First-principles data

* Be2MgO6Te in #148: DD-r²SCANH with spin-orbit coupling calculated band-gap energy 7.06 eV
* indium scandium nitride In2Sc3N5 in #12: PBEsol calculated band-gap energy 1.14 eV
* strontium hydride fluoride in #62, start: r²SCAN: GW (G0W0@r²SCAN) calculated band-gap energy 7.34 eV
* potassium palladium telluride K6PdTe2 in #71: r²SCAN, of the electrons alone birefringence magnitude 0.066, index of refraction 1.992
* Sr3SnSe2S2 in Cm: r2SCAN ΔHf -1.92 eV/atom
* sodium peroxide in #205: HSE06 calculated band-gap energy 4.72 eV
* B5PS2Se2 in #156: r²SCAN+rVV10 crystallographic density Dx 3.56 g/cm^3, energy above the convex hull of competing phases 52 meV/atom, cohesive energy 4.98 eV/atom
* molybdenum boride Mo3B2 in #127: linear response in PBEsol total EPC strength 0.62
* zinc-blende GaSb in F-43m, +2.4% biaxial strain in the (001) plane, other dimensions held: PBE+D3 strain-induced change in total energy 10.56 meV/atom, average in-plane stress (tensile positive) 2.397 GPa
* Nb3ZrN4 in P-6m2: PBEsol lowest optical phonon frequency at Γ (imaginary shown as negative) 120.2 1/cm, phonon contribution to the basal-plane electrical resistivity at 300 K 17.47 μΩ cm, phonon-limited resistivity along the c axis at 300 K 75.86 μΩ cm, electron-phonon coupling constant λ 0.194, conduction-electron mean free path at 300 K 12.91 nm
* titanium chromium iridium boride TiCrIr2B2 in #189: r2SCAN crystallographic density Dx 12.41 g/cm^3, energy above the convex hull of competing phases 43 meV/atom, cohesive energy 6.46 eV/atom, DOS at the Fermi level 0.30 per eV per atom
* Fe2O7PRb3 in #8: PBE crystallographic density Dx 3.57 g/cm^3, energy above the convex hull of competing phases -27 meV/atom, cohesive energy 4.72 eV/atom
* Br in Immm: r²SCAN+D3 crystallographic density Dx 4.39 g/cm^3, energy above the convex hull of competing phases 132 meV/atom, DOS at the Fermi level 0.50 per eV per atom; vs observed: Br2 (solid, Cmce): density = 4.05 g/cm³
* aluminum titanium tantalum oxide AlTiTaO6 in #3: r2SCAN crystallographic density Dx 6.41 g/cm^3, energy above the convex hull of competing phases 48 meV/atom, cohesive energy 6.90 eV/atom
* titanium nickel arsenide Ti2NiAs in #31: PBE crystallographic density Dx 6.31 g/cm^3, energy above the convex hull of competing phases 79 meV/atom, cohesive energy 5.25 eV/atom, DOS at the Fermi level 0.70 per eV per atom
* potassium bismuth oxide KBi3O6 in #146: a fit to the RPA's screening (on r²SCAN's bands) reciprocal screening length 1.25 Å⁻¹
* MgCdZnO3 in P3m1: r2SCAN single-crystal elastic constant C33 189.5 GPa, single-crystal elastic constant C44 19.54 GPa, isotropic Poisson ratio (VRH) 0.394, aggregate compressional wave velocity VP 5.513 km s⁻¹, transverse wave speed cT in a polycrystalline solid 2.307 km s⁻¹, θD from the mean sound velocity 328.5 K
* beryllium fluoride in #152: PBE crystallographic density Dx 1.72 g/cm^3, energy above the convex hull of competing phases -1921 meV/atom, cohesive energy 5.27 eV/atom; vs observed: BeF2 (amorphous, vitreous): density = 2 g/cm³; BeF2 (phase not stated): cohesive energy = 359.4 kcal/mol, or 5.195 eV per atom
* A15 Mo3Si in Pm-3n: r2SCAN net spin moment 0.00 μB per atom
* BiCl2CuS in #63: r²SCAN+rVV10 crystallographic density Dx 5.84 g/cm^3, energy above the convex hull of competing phases 21 meV/atom, cohesive energy 3.26 eV/atom
* HK2NbO4 in #6: r2SCAN ΔHf -2.27 eV/atom
* pyrochlore bismuth ruthenate, +1% biaxial (001) strain at constant perpendicular cell length: LDA nearest-neighbor distance averaged over all atoms 2.042 angstrom, shortest Bi nearest-neighbour distance 2.218 angstrom, first-shell Bi bond distance (max.) 2.218 angstrom
* cubic platinum dibismuthide: r²SCAN+rVV10 mean atomic volume 25.4 Å³ per atom; vs observed: volume = 25.08 Å³/atom (diffraction)
* intermetallic NaHg in #65: PBEsol mean atomic volume 24.6 Å³ per atom; vs observed: NaHg (Cmcm): volume = 25.26 Å³/atom (diffraction)
* AlB2-type titanium diboride in #191, (0001) in-plane biaxial strain of -3%: WC density of states within about 0.2 eV of the Fermi energy 0.120 states/eV per atom, strain-induced change in total energy 34.88 meV/atom, average in-plane stress (tensile positive) -23.27 GPa
* magnesium zirconate in #161, temperature: 300: Boltzmann equation in PET-OMAD (on a structure that the potential relaxed and DFT didn't) mean lattice thermal conductivity κL at 300 K (BTE, machine learning potential) 9.90 W/m-K, largest eigenvalue of the κl tensor at 300 K (MLIP + BTE) 11.00 W/m-K, κL along the lowest-κ direction at 300 K (MLIP, BTE) 9.30 W/m-K, κL anisotropy (max/min) at 300 K from the phonon BTE with an ML potential 1.18, orientation-averaged phonon thermal conductivity at 300 K excluding phonon-isotope scattering (BTE with MLIP force constants) 10.00 W/m-K, phonon ⟨Γ/ω⟩ at 300 K (MLIP, BTE) 1.6 %
* barium tantalum sulfide BaTaS3 in #194: vdW-DF-cx mean atomic volume 22.6 Å³ per atom; vs observed: volume = 23.31 Å³/atom (diffraction)
* GeHfN2 in #187: PET-OMAD-S (machine-learned potential) lowest optical phonon frequency at Γ (imaginary shown as negative) -132.5 1/cm
* lutetium platinum germanide LuPtGe in #62: r2SCAN spectral bandwidth of optical hyperbolicity 0.00 eV, chroma √(a*² + b*²) 4, lightness in CIE L*a*b* colour space 72, CIE a* -2, color coordinate b* 3, smallest eigenvalue of the plasma frequency tensor 3.75 eV
* O6Sb2W in #41, (001) in-plane biaxial strain of -3%: LDA (remark: doubtful) strain-induced change in total energy 16.99 meV/atom
* titanium tungsten germanide TiWGe4 in #123: PBEsol resistivity ρ at 300 K 17.5 μΩ cm
* Lu2O9Si3 in #189: r²SCAN+D3 calculated band-gap energy 4.78 eV